Computed values

SmRhSb (Pnma) by r2SCAN meta-GGA => volumetric mass density 9.45 g/cm³, E_hull (compound itself excluded from the hull) -50 meV/atom, density of states at the Fermi energy 0.54 per eV per atom
orthorhombic Nb1 Si6 Ti2 (Fddd, orthorhombic) by r2SCAN meta-GGA => volumetric mass density 4.65 g/cm³, E_hull (compound itself excluded from the hull) 9 meV/atom, atomization energy per atom 5.40 eV per atom, density of states at the Fermi energy 0.20 per eV per atom
pyrite-type FeTe2 by DFT (PBE) => volumetric mass density 8.35 g/cm³, E_hull (compound itself excluded from the hull) 46 meV/atom, atomization energy per atom 3.37 eV per atom, density of states at the Fermi energy 0.14 per eV per atom; vs observed: FeTe2 (Pnnm): cohesive energy 3.02 eV per atom (atomization enthalpy at 298 K, from formation enthalpy); FeTe2 (frohbergite, Pnnm): density 8.094 g/cm³ (X-ray)
trigonal B7 Ca18 F36 N7 (P3, trigonal) by r2SCAN meta-GGA => volumetric mass density 2.97 g/cm³, E_hull (compound itself excluded from the hull) 32 meV/atom, atomization energy per atom 5.77 eV per atom
CdI2-type ZnH2O2 by r2SCAN+D3(BJ) => volumetric mass density 4.188 g/cm³, average nearest-neighbor distance ⟨dNN⟩ 1.195 Å, unit-cell edge length a 3.177 Å, c 4.507 Å; vs observed: density 4 g/cm³ (CdI2 type (C6), high-pressure form, powder, synthesised above 120 kbar at 400 C), a = 3.194, c = 4.714 Å (powder, X-ray diffraction)
monoclinic F3 O1 V2 (P21, monoclinic) by r2SCAN+U => volumetric mass density 4.16 g/cm³, E_hull (compound itself excluded from the hull) 9 meV/atom
orthorhombic Al2 Sn2 Sr3 (Immm, orthorhombic) by r2SCAN meta-GGA => volumetric mass density 4.12 g/cm³, E_hull (compound itself excluded from the hull) -22 meV/atom, atomization energy per atom 3.34 eV per atom, density of states at the Fermi energy 0.28 per eV per atom
orthorhombic Ca1 Co1 In2 (Cmcm, orthorhombic), treated as non-magnetic by r2SCAN meta-GGA => volumetric mass density 6.41 g/cm³, atomization energy per atom 3.08 eV per atom, density of states at the Fermi energy 0.75 per eV per atom
orthorhombic Lu2 N2 O1 Y1 (Immm, orthorhombic) by DFT (PBE) => volumetric mass density 9.75 g/cm³, atomization energy per atom 6.52 eV per atom, density of states at the Fermi energy 0.18 per eV per atom
orthorhombic Cl1 Ga1 Te1 (Pca21, orthorhombic) by r2SCAN+D4 => volumetric mass density 4.21 g/cm³, E_hull (compound itself excluded from the hull) 21 meV/atom; vs observed: Cl1 Ga1 Te1 (phase not stated): density 4.17 g/cm³
monoclinic Al1 F7 Sc1 Tl1 (P21, monoclinic) by r2SCAN+rVV10 => volumetric mass density 4.96 g/cm³, E_hull (compound itself excluded from the hull) 10 meV/atom, atomization energy per atom 5.34 eV per atom
ZnHg3S4 (P-43m) by DFT (PBEsol) => volumetric mass density 6.960 g/cm³, average nearest-neighbor distance ⟨dNN⟩ 2.414 Å, unit-cell edge length a 5.746 Å, mean Zn–neighbor distance (4 nearest neighbors) 2.337 Å, mean Hg–neighbor distance (4 nearest neighbors) 2.543 Å
orthorhombic C1 I3 Na3 O2 (Cmcm, orthorhombic) by DFT (PBE) => volumetric mass density 2.45 g/cm³, E_hull (compound itself excluded from the hull) 30 meV/atom, atomization energy per atom 3.64 eV per atom
cubic Cl2 Mn1 (Pn-3m, cubic) by r2SCAN+U => volumetric mass density 2.56 g/cm³, E_hull (compound itself excluded from the hull) 166 meV/atom; vs observed: Cl2 Mn1 (scacchite, R-3m): density 3 g/cm³ (X-ray cell)
tetragonal ordered Cs0.5Li0.5ZnBr3 (I4/mcm, tetragonal) by r2SCAN+rVV10 => volumetric mass density 3.60 g/cm³, E_hull (compound itself excluded from the hull) 41 meV/atom, atomization energy per atom 2.83 eV per atom
LiOsBrF5 (P4/n) by r2SCAN meta-GGA => volumetric mass density 4.56 g/cm³, E_hull (compound itself excluded from the hull) 17 meV/atom, atomization energy per atom 4.00 eV per atom
1T-ZrSe2 by r2SCAN meta-GGA => volumetric mass density 5.13 g/cm³, E_hull (compound itself excluded from the hull) -145 meV/atom, atomization energy per atom 5.16 eV per atom; vs observed: density 5.47 g/cm³, cohesive energy 5.09 eV per atom (heats of formation)
tetragonal Eu1 P1 Pd2 Pt1 (P4/nmm, tetragonal) by r2SCAN meta-GGA => volumetric mass density 10.80 g/cm³, E_hull (compound itself excluded from the hull) -15 meV/atom, atomization energy per atom 4.84 eV per atom, density of states at the Fermi energy 0.91 per eV per atom
AcBiO2Se (Cm), no spin by r2SCAN meta-GGA => volumetric mass density 8.58 g/cm³, atomization energy per atom 5.01 eV per atom
monoclinic Ag2 O4 Sc1 Y1 (C2/m, monoclinic) by DFT (PBE) => volumetric mass density 5.55 g/cm³, E_hull (compound itself excluded from the hull) 19 meV/atom, atomization energy per atom 5.49 eV per atom
LaSiP3 (P21) by r2SCAN meta-GGA => volumetric mass density 3.89 g/cm³, E_hull (compound itself excluded from the hull) -20 meV/atom, atomization energy per atom 4.62 eV per atom
KTa(PO4)2 (R-3) by r2SCAN meta-GGA => volumetric mass density 3.84 g/cm³, E_hull (compound itself excluded from the hull) 8 meV/atom, atomization energy per atom 5.85 eV per atom
orthorhombic As1 Cu1 Mg1 (Pnma, orthorhombic) by r2SCAN meta-GGA => volumetric mass density 5.53 g/cm³, E_hull (compound itself excluded from the hull) 18 meV/atom, atomization energy per atom 3.25 eV per atom
orthorhombic As2 Ba1 Pd1 (Cmcm, orthorhombic) by r2SCAN+rVV10 => volumetric mass density 7.03 g/cm³, E_hull (compound itself excluded from the hull) -27 meV/atom, atomization energy per atom 4.14 eV per atom, density of states at the Fermi energy 0.30 per eV per atom
cubic Li2 S4 Zn3 (P-43m, cubic) by DFT (PBE) => volumetric mass density 3.29 g/cm³, E_hull (compound itself excluded from the hull) 30 meV/atom, atomization energy per atom 3.06 eV per atom
tetragonal Ba1 Li2 Se4 Sn1 (I-42m, tetragonal) by DFT (PBE) => volumetric mass density 4.39 g/cm³, E_hull (compound itself excluded from the hull) -29 meV/atom, atomization energy per atom 3.53 eV per atom
tetragonal F12 K4 Ni3 (P4/mmm, tetragonal) by r2SCAN+U => volumetric mass density 3.64 g/cm³, E_hull (compound itself excluded from the hull) 13 meV/atom
orthorhombic Al6 Cr1 Hf1 (Cmmm, orthorhombic) by DFT (PBE) => volumetric mass density 5.12 g/cm³, E_hull (compound itself excluded from the hull) 69 meV/atom, atomization energy per atom 4.10 eV per atom, density of states at the Fermi energy 0.40 per eV per atom
VCuAl (P63/mmc) by r2SCAN meta-GGA => volumetric mass density 5.68 g/cm³, atomization energy per atom 4.26 eV per atom, density of states at the Fermi energy 0.68 per eV per atom
tetragonal Ag1 O1 (P42/mmc, tetragonal) by r2SCAN meta-GGA => volumetric mass density 7.08 g/cm³, E_hull (compound itself excluded from the hull) -34 meV/atom, atomization energy per atom 3.01 eV per atom, density of states at the Fermi energy 0.42 per eV per atom; vs observed: Ag1 O1 (P21/c): density 7.483 g/cm³ (298 K)
monoclinic Co2 Cu3 Rb3 S6 (C2, monoclinic) by r2SCAN meta-GGA => volumetric mass density 4.19 g/cm³, E_hull (compound itself excluded from the hull) 8 meV/atom, atomization energy per atom 3.69 eV per atom, density of states at the Fermi energy 0.45 per eV per atom
GdCo2B6 (Immm) by r2SCAN meta-GGA => volumetric mass density 7.10 g/cm³, E_hull (compound itself excluded from the hull) 43 meV/atom, atomization energy per atom 6.07 eV per atom, density of states at the Fermi energy 0.28 per eV per atom